With r2SCAN, we obtain for BaGe6N8 in Imm2 (remark: signs depend on the cell's orientation) an optical-phonon contribution to the Pockels tensor element r23 of -1.13 pm/V, an optical-phonon contribution to the Pockels tensor element r13 of -1.10 pm/V, an optical-phonon contribution to the Pockels tensor element r33 of -0.30 pm/V, an optical-phonon contribution to the Pockels tensor element r42 of -0.42 pm/V and an optical-phonon contribution to the Pockels tensor element r51 of 0.14 pm/V.

With LDA, we obtain for PdAuSn in F-43m a DOS near EF (about ±0.2 eV) of 0.463 states/eV per atom and an average electron speed at the Fermi level of 9.485 10⁵ m/s.

With r2SCAN, we obtain for a uranyl molybdate(110) slab in P2_1/c a surface ionization potential (IP) of 8.5 eV.

Calculations on Mg(ClO3)2·6H2O in P2_1/c with r²SCAN+rVV10 shifted to the HSE06 gap yield a photon energy at which the direct absorption coefficient reaches 1 μm⁻¹ of 7.52 eV, a theoretical absorption onset energy minus bandgap of 0.04 eV, a photon energy at which the direct absorption coefficient reaches 10 μm⁻¹ of 7.60 eV, a direct contribution to the absorption coefficient at 589 nm of 0.00 per μm and an ideal PCE at 0.5 μm absorber thickness (direct transitions only) of 0.0 %.

Calculations on FeRh2 in P-3m1 with r2SCAN yield a hyperbolic bandwidth of 0.00 eV and a mean ε2 over 800–2500 nm (interband only, no Drude term) of 72.

With r²SCAN+rVV10, we obtain for 1L-h-BN on a V(110) electrode an unrelaxed work of separation W_sep of 1.518 J/m², an interface distance d of 2.117 Å, a work function Φ of the contact of 4.853 eV and a sheet-induced vacuum level shift of -1.512 eV.

With r2SCAN, we obtain for SrSnO3 in C2/m a cell volume per atom of 15 Å³ per atom. When SrSnO3 (Pnma) is measured, the volume is 13.07 Å³/atom (diffraction).

Calculations on S on N's site in β-Si3N4 in P63/m (site 2c at 1/3 2/3 0.25, in the growth that favours it most) with r²SCAN with HSE06 band edges yield a defect formation energy at mid-gap of 3.10 eV.

Calculations on zirconium trisulfide in P2_1/m with r2SCAN yield a cell volume per atom of 22 Å³ per atom.

Calculations on CaRuF6 in P312 with r2SCAN yield a theoretical Eg (direct) of 0.73 eV.

Calculations on Tl2VBrCl5 in Imm2 with r²SCAN+U+rVV10 yield a density of states effective mass for electrons of 3.1 m_e, an effective density of states in the conduction band at 300 K of 1.4e+20 cm⁻³, an energy of the next same-spin conduction band above the lowest conduction band of 0.02 eV, a hole effective mass mh* of 1.6 m_e, a density of states effective mass of holes of 2.1 m_e and a hole effective density of states (Nv) at 300 K of 7.9e+19 cm⁻³.

Calculations on Sc2Te2Se in Cc (+3% shear deformation between [010] and [001]) with MS1 yield a total energy per atom referenced to zero strain of 2.681 meV/atom and a shear stress τ of 1.031 GPa.